Calculated properties

We ran r²SCAN on the Sr-Cu-Zn compound SrCuZn (P-6m2) and found that its bulk modulus is 45 GPa. We ran r²SCAN+rVV10, Reuss's bound at 300 K on rock-salt EuSe (Fm-3m) and found that its bulk modulus is 47 GPa. Experimentally, it has a bulk modulus of 52 GPa (high-pressure compression).